Simulation summary

Measurements on LaScO3 (Pnma) find a volume of 13.31 Å³/atom (diffraction). Calculations on orthorhombic lanthanum scandate with PBEsol yield an atomic volume of 13 A^3/atom.

In experiments on ZrBi (Cmcm), the volume is 24.80 Å³/atom (293 K, diffraction). With r2SCAN+rVV10, we obtain for ZrBi (P4/nmm) an atomic volume of 25 A^3/atom.

With TM, we obtain for zinc lead telluride (ZnPb3Te4) (P-43m) an atomic volume of 41 A^3/atom.

With r2SCAN+U, we obtain for clinopyroxene CaCoGe2O6 an atomic volume of 12 A^3/atom.

Calculations on intermetallic MgLaAg2Hg2 (P-3m1) with HSE06 yield an atomic volume of 23 A^3/atom.

With vdW-DF, we obtain for cesium potassium sulfide (Cs3KS2) (P-4m2) an atomic volume of 43 A^3/atom.

With PBEsol, we obtain for lead cadmium tin telluride (Pb3CdSnTe5) (R3m) an atomic volume of 32 A^3/atom.

With r2SCAN, we obtain for intermetallic Au2Cd3 (Cmcm) an atomic volume of 19 A^3/atom.

With r2SCAN, we obtain for intermetallic ScZrTiAl (P4/nmm) an atomic volume of 20 A^3/atom.

Calculations on copper mercury tin sulfide (Cu2HgSnS4) (I-42m) (-4.5% uniaxial strain along [100]) with r2SCAN yield an atomic volume of 21 A^3/atom.

Calculations on barium selenide (Ba3Se) (R-3m) with r2SCAN+rVV10 yield an atomic volume of 53 A^3/atom.

With AM05, we obtain for Li2PbGeSe2S2 (Fmm2) an atomic volume of 22 A^3/atom.

Calculations on intermetallic BaCa2Al9 (R-3m) with r2SCAN yield an atomic volume of 21 A^3/atom.

Calculations on intermetallic Ta5Nb2Pt (C2/m) with r2SCAN yield an atomic volume of 18 A^3/atom.

With MACE-MPA-0 (machine-learned potential), we obtain for barium magnesium copper phosphide (Ba3Mg2Cu2P4) (P-3m1) an atomic volume of 24 A^3/atom.

With r2SCAN, we obtain for samarium palladium oxide (Sm2PdO4) (P21/c) an atomic volume of 14 A^3/atom.

With r2SCAN, we obtain for cesium vanadium selenide (Cs2VSe3) (Cmcm) an atomic volume of 35 A^3/atom.

Calculations on Cu3GaO3 (P-1) with r2SCAN yield an atomic volume of 12 A^3/atom.

With r2SCAN+rVV10, we obtain for copper phosphide (Cu2P) (Fm-3m) an atomic volume of 13 A^3/atom.

Calculations on zirconium molybdenum carbide (ZrMoC2) (R3m) with HSE06 yield an atomic volume of 14 A^3/atom.

With PBEsol, we obtain for hafnium tantalum nickel silicide (HfTaNiSi3) (Amm2) an atomic volume of 15 A^3/atom.

Calculations on Cs2PdClF3 (Amm2) with r2SCAN yield an atomic volume of 26 A^3/atom.

With r2SCAN, we obtain for intermetallic SrMgCu10 (Pmmm) an atomic volume of 15 A^3/atom.

With r2SCAN, we obtain for intermetallic HfNb15 (Pm-3m) an atomic volume of 18 A^3/atom.

With r2SCAN, we obtain for Cu2HfSe2S (C2/m) an atomic volume of 20 A^3/atom.

Calculations on intermetallic Mg2La2Pd (I4/mmm) with r2SCAN+SOC yield an atomic volume of 27 A^3/atom.

Calculations on strontium calcium zinc fluoride (SrCaZn2F8) (I-4) with r2SCAN yield an atomic volume of 14 A^3/atom.

Calculations on sodium magnesium iridium oxide (Na3Mg2IrO6) (C2/m) with r2SCAN yield an atomic volume of 11 A^3/atom.

Calculations on CaClI (C2/m) with HSE06+D3 yield an atomic volume of 36 A^3/atom.

With r2SCAN+rVV10, we obtain for WNi3P4 (P-6m2) an atomic volume of 13 A^3/atom.

Calculations on intermetallic Sc4AgGa3 (P4/mmm) with r2SCAN yield an atomic volume of 19 A^3/atom.

In experiments on unstrained Sr3Ti2O7 (I4/mmm), the volume is 12.92 Å³/atom (diffraction). With r2SCAN, we obtain for Ruddlesden–Popper Sr3Ti2O7 (I4/mmm) (-3% biaxial strain in the (110) plane) an atomic volume of 12 A^3/atom.